fluorite-type mercuric fluoride was studied in DFT-HSE06, where its computed E_g equals 2.9 eV.
zinc-blende indium phosphide (F-43m) (on the r2SCAN+rVV10 structure) was studied in CAM-B3LYP, where its computed E_g equals 3.7 eV. Experimentally, it has a band gap of 1.29 eV (zincblende, 300 K).
Within DFT-r2SCAN, rhombohedral Li4SrBi2 (R-3m) is found to have a computed E_g of 0.9 eV.
cubic Ca2Pd6C (Fm-3m) was studied in DFT-r2SCAN, where its computed E_g equals 0.0 eV.
tetragonal TiPtAg (I4mm) (on the lattice of TiNiAg) was studied in DFT-r2SCAN, where its computed E_g equals 0.0 eV.
Within DFT-HSE06, monoclinic Rb3HBrCl (P21/m) is found to have a computed E_g of 4.4 eV.
monoclinic MgPtO2 (C2/m) was studied in DFT-HSE06, where its computed E_g equals 2.0 eV.
Within DFT-HSE06, CsMg2Cd2P3 (P4mm) is found to have a computed E_g of 1.9 eV.
triclinic Ag4Mo5O17 (P-1) was studied in DFT-r2SCAN, where its computed E_g equals 1.8 eV.
Within DFT-HSE06, orthorhombic Mg2VO3 (Fddd) is found to have a computed E_g of 3.4 eV.
TlInSeCl6 (I-4) was studied in evGW0@PBEsol, where its computed E_g equals 3.8 eV.
Within r2SCAN+rVV10, C17H18Br2N2O (C2/c) is found to have a computed E_g of 2.2 eV.
Within evGW0@r2SCAN, K2Ga2IBr5 (P1) is found to have a computed E_g of 2.3 eV.
tetragonal LaTaAsO (P4/nmm) was studied in DFT-HSE06, where its computed E_g equals 0.0 eV.
monoclinic CsK2NpCl6 (P21/c) was studied in r2SCAN+U, where its computed E_g equals 2.8 eV.
Within r2SCAN0, monoclinic Na2CdGe2S6 (Cc) is found to have a computed E_g of 4.5 eV.
orthorhombic NiCuAl (Cmcm) (+2.4% biaxial strain in the (010) plane) was studied in DFT-HSE06, where its computed E_g equals 0.0 eV.
the cubic PtBiS(001) surface (P213) (12.6 Å film) was studied in DFT (LDA), where its computed E_g equals 0.0 eV.
Within DFT-r2SCAN, tetragonal Sc2TiRu3 (P4/mmm) is found to have a computed E_g of 0.0 eV.
trigonal Ba3Fe2NbO9 (P-3m1) was studied in DFT-HSE06, where its computed E_g equals 0.0 eV.
triclinic ordered RbSbS0.5TeSe0.5 (P1) was studied in DD-PBE0, where its computed E_g equals 2.1 eV.
Within DFT-HSE06, monoclinic copper(II) tetrafluoroborate (C2/m) is found to have a computed E_g of 4.6 eV.
berndtite (tin disulfide) (P-3m1) (at 4.5 GPa) was studied in N12-SX, where its computed E_g equals 2.0 eV. As measured, SnS2 (berndtite, P-3m1) at ambient pressure has a band gap of 2.1 eV.
Ti2ZrMoC4 (C2/m) was studied in DFT-HSE06, where its computed E_g equals 0.0 eV.
triclinic C30H12O4 (P-1) (at 6 GPa) was studied in rVV10, where its computed E_g equals 1.0 eV. When C30H12O4 (P-1) is measured, the optical gap is 2.2 eV (film, UV-vis absorption onset).
tetragonal K4Na4SOSe2 (I4mm) was studied in TM (remark: doubtful: the cell isn't fully relaxed), where its computed E_g equals 2.0 eV.
monoclinic Ga2AlP2Sb (Cm) was studied in GW (G₀W₀@HSE06), where its computed E_g equals 1.7 eV.
orthorhombic TaIrSi2 (Pmc21) was studied in DFT-HSE06, where its computed E_g equals 0.0 eV.
trigonal Ba3BiFe2O9 (P-3m1) was studied in DFT-HSE06, where its computed E_g equals 0.0 eV.
Within DFT-r2SCAN, hexagonal LiTaB3 (P6/mmm) is found to have a computed E_g of 0.0 eV.
wurtzite-derived Mg2SbN3 (Cmc21) (-2.4% uniaxial strain along [001]) was studied in DFT-HSE06, where its computed E_g equals 2.7 eV.
Within DFT-HSE06, hexagonal YNi2Ga (P63/mmc) is found to have a computed E_g of 0.0 eV.